Electron affinity
- As: 78 kJ/mol
- Se: 195 kJ/mol
- Br: 325 kJ/mol
- Kr: no stable anion
- Rb: 47 kJ/mol
- Sr: 5.0 kJ/mol
- Y: 30 kJ/mol
- Zr: 42 kJ/mol
- Nb: 89 kJ/mol
- Mo: 72 kJ/mol